Calculated properties

## Ti4TaN5 (space group R3m)
DFT (r2SCAN) results
computed VBM–CBM gap: 0.00 eV

## monoclinic manganese iron telluride MnFeTe$_4$ (space group C2/m)
hybrid DFT (HSE06) results
computed VBM–CBM gap: 0.00 eV

## orthorhombic HgCl$_2$ (mercury dichloride) (space group Pnma)
revTPSS results
remark: it relaxed far from the starting structure
unit-cell edge length a: 17.376 angstrom
unit-cell parameter b: 6.391 angstrom
lattice parameter c: 4.047 angstrom
lab value: a = 12.735, b = 5.963, c = 4.325 Å (diffraction, on the paper's own axes)

## devitrite (Na$_2$Ca$_3$Si$_6$O$_{16}$), La incorporated on the Ca sublattice, most favourable growth environment for this defect, position 2i, (x, y, z) = (0.4, 0.65, 0.98)
r2SCAN with HSE06 band edges results
remark: further charges may be stable
ΔH$_f$ (E$_F$ = E$_{VBM}$ + E$_g$/2): -0.84 eV

## cubic strontium manganese fluoride SrMn$_4$F$_{12}$ (space group Im$\bar{3}$m)
r2SCAN+U results
interband part of Im ε(ω) at a photon energy of 0.5 eV: 5.6
interband part of Im ε(ω) at a photon energy of 0.75 eV: 3.8
interband part of Im ε(ω) at a photon energy of 1 eV: 2.3
interband part of Im ε(ω) at a photon energy of 1.25 eV: 1.0
interband part of Im ε(ω) at a photon energy of 1.5 eV: 0.71
interband part of Im ε(ω) at a photon energy of 2 eV: 0.12

## tetragonal lithium iron bromide LiFeBr$_4$ (space group I$\bar{4}$)
SCAN+rVV10 results
remark: doubtful: it relaxed to a cell whose proportions differ from the given one's by over 8%
formation enthalpy: -1.21 eV/atom

## Sr(Gd$_x$Y$_{1-x}$)$_2$O$_4$ (x = 0.125) (space group Pnma), statistically disordered mixed crystal
DFT (r2SCAN) results
atomic volume: 14.7 A^3/atom

## tetragonal Cr-Co-Rh compound CrCo$_2$Rh$_9$ (space group P4/mmm)
DFT (r2SCAN) results
occupation n_3d per Cr atom: 4.9
Cr 3d-band center vs. E$_F$ (occupied states): -2.29 eV
occupation n_3d per Co atom: 7.6
Co 3d-band center vs. E$_F$ (occupied states): -2.92 eV
occupation n_4d per Rh atom: 8.2
Rh 4d-band center vs. E$_F$ (occupied states): -3.01 eV